Calculated properties

formula  symmetry  case  observed  method  atomic volume [Å³/atom]
MoBa$_2$N$_2$  P6$_3$/m  -  -  r²SCAN  23.2
LaAu11Al  C2/m  -  -  r²SCAN  19.0
BaRu2O6  P-31m  -  -  r²SCAN  14.8
Hg$_2$Cd$_3$SeTe$_4$  I-4m2  -  -  r²SCAN  34.1
monoclinic indium aluminum gallium sulfide In2AlGaS4  C2  -  -  GGA-PBEsol  25.8
RuBi$_2$CaO$_8$  P2/m  -  -  r²SCAN  13.4
Pt$_2$CoY$_6$  P2$_1$/c  -  -  r²SCAN  26.0
RuNbSb half-Heusler  -  -2.4% biaxial strain in the (001) plane  -  MACE-MPA-0 (machine-learned potential)  19.2
In$_3$Pt$_2$Ca$_3$  P-62m  -  -  r²SCAN  24.4
HfNb2Si6  C222  -  -  HSEsol  14.7
Zn$_3$Pt  I4/mmm  -  -  HSE  14.2
TaZr$_2$N$_3$  C2/m  -  -  PET-OMAD-S (machine-learned potential)  11.3
Ga$_3$Nb$_5$  I4/mcm  -  volume 16.78 Å³/atom (diffraction)  GGA-PBEsol  16.4
MgK$_2$I$_2$Br$_2$  I4/mmm  -  -  r²SCAN  35.7
Zn$_3$Pt$_2$Pd$_3$  Immm  -  -  r²SCAN  14.4
KCdSbCl6  P312  -  -  HSE  31.8